According to DFT-r2SCAN, HgZnSe2 in P3m1 (lattice parameters set to CdHgSe2 values) has a mean nearest-neighbour distance of 2.603 Å and an average of the 4 shortest interatomic distances from the Zn site of 2.607 Å.

At the DFT-HSE06 level, PdPbF6 in R-3 shows a calculated min. direct gap of 2.80 eV, a ρ of 5.44 g/cm3 and a decomposition energy (negative if stable) of 55 meV/atom.

At the DFT-r2SCAN level, ZrHfC2 in P-6m2 (remark: doubtful: it includes the strain energy of another functional's geometry) shows a heat of formation of -0.91 eV atom⁻¹.

According to PET-OMAD-S (machine-learned potential), rutile SnO2 in P42/mnm (-4.5% equibiaxial strain in (001)) has a volume of 11.5 Å³/atom. As measured, unstrained SnO2 (P42/mnm) has a volume of 11.91 Å³/atom (diffraction).

According to optB88-vdW, Co2RhTa in P4/mmm has a heat of formation of -0.37 eV atom⁻¹.

At the DFT-PBE level, Lu3LaS4 in Pm-3m shows a volume of 21.2 Å³/atom.

According to DFT-r2SCAN, Be2Pd in Fddd has a net magnetization of 0.00 Bohr magnetons per atom.

According to DFT-r2SCAN, AgKTe2 in P4/mbm has a ρ of 4.89 g/cm3, a decomposition energy (negative if stable) of 89 meV/atom and an atomization energy per atom of 2.57 eV atom⁻¹.

At the DFT-r2SCAN level, SnPtMg in R-3m shows an average 700–1350 nm optical absorption per particle volume for a small spherical nanoparticle in water of 4.2 μm² per μm³ and an average 400–700 nm optical absorption per particle volume for a small spherical nanoparticle in water of 24.4 μm² per μm³.

According to PBE+D3(BJ), Ge3N4 in P31c has a calculated bandgap energy of 2.00 eV.

At the r2SCAN+rVV10 level, SrI2 in Pnma shows a ρ of 4.11 g/cm3, a decomposition energy (negative if stable) of 23 meV/atom and an atomization energy per atom of 3.54 eV atom⁻¹. As measured, SrI2 (Pbca) has a density of 4.54 g/cm³ (288 to 298 K) and a cohesive energy of 225.5 kcal/mol.

According to r2SCAN, from the Fermi surface, Sc2B in R-3m has a directionally averaged Drude plasma energy of 2.65 eV.

According to r2SCANh, Pb2BaTeO6 in C2/m has a decomposition energy (negative if stable) of 35 meV/atom.

At the DFT-HSE06 level, chalcopyrite CuAlSe2 in I-42d shows a volume of 21.9 Å³/atom. In experiments on CuAlSe2 (I-42d), the volume is 21.54 Å³/atom (diffraction).

At the DFT-r2SCAN level, Mg3CdSnSiO8 in R3m shows a heat of formation of -2.42 eV atom⁻¹.

At the r2SCAN+rVV10 level, CsNaHfF6 in F-43m shows a wavenumber of the lowest optical phonon at the Γ point of 87 cm^-1 and an ω_max(Γ) with LO–TO splitting of 589 cm^-1.

According to MACE-MPA-0+D3(BJ) (machine-learned potential), a two-dimensional structure of Sn2S3Se in Cm (2-layer) has a cleavage energy of 0.37 J/m^2.

At the PBEsol, harmonic level, half-Heusler PtScSb (element: Sb) shows a single-axis r.m.s. vibration amplitude of antimony at 298 K calculated with the PBEsol functional of 0.068 Å.

According to DFT-r2SCAN, Li2K2Ge in P-3m1 has a heat of formation of -0.16 eV atom⁻¹.

At the rev-vdW-DF2 level, ZrSe3 in P21/m shows a heat of formation of -1.09 eV atom⁻¹.

According to rev-vdW-DF2, LuOCl in R-3m has a ρ of 6.83 g/cm3 and a decomposition energy (negative if stable) of -97 meV/atom.

According to r2SCAN+rVV10, Sr2SbI in R-3m (remark: without LO-TO splitting) has a highest optical phonon frequency at Γ of 140 cm^-1.

At the DFT-PBEsol level, WHfN in P3m1 shows a heat of formation of -0.78 eV atom⁻¹.

According to DFT-r2SCAN, Li8Tc in R-3 (no spin) has a heat of formation of 0.31 eV atom⁻¹.

According to DFT-HSE06, Mg2Si in Fm-3m (-0.8% equibiaxial strain in (001)) has a calculated smallest direct gap of 2.692 eV. As measured, unstrained Mg2Si (antifluorite, Fm-3m) has a smallest direct gap of 2.27 eV (E0 transition at k = 0, tentative assignment, electroreflectance).

According to DFT-r2SCAN, CeOsAsN in P4/nmm has a heat of formation of -0.97 eV atom⁻¹.

According to DFT-r2SCAN, Mg2RhP in P63/mmc (element: Rh) has a mean Rh 3d5/2 core-level shift due to screening of 0.42 eV.

At the DFT-HSE06 level, cubic double perovskite AgBa2IO6 shows a calculated min. direct gap of 1.60 eV.

According to DFT-PBE, Y4Li2As2Te3 in Imm2 has a ρ of 5.34 g/cm3, a decomposition energy (negative if stable) of 77 meV/atom, an atomization energy per atom of 4.33 eV atom⁻¹ and a D(EF) of 0.26 per eV per atom.

According to DFT-PBEsol, VWN2 in P-6m2 has an intrinsic resistivity at 300 K of 13.1 uOhm cm.

According to the Bethe-Salpeter equation (on r2SCAN's bands), PbMoO4 in I41/amd has a BSE-calculated electron–hole binding energy of the lowest-lying spin-singlet exciton of 0.532 eV, an energy of the first bright exciton relative to the lowest singlet exciton of 0.000 meV, a first bright exciton's total oscillator strength of 1.81 per nm³ and a lowest bright exciton oscillator strength for optimally polarised light of 5.4 per nm³.

At the LAK level, YGaN2 in P-4m2 (-0.75% biaxial strain in the (110) plane) shows a calculated bandgap energy of 1.05 eV.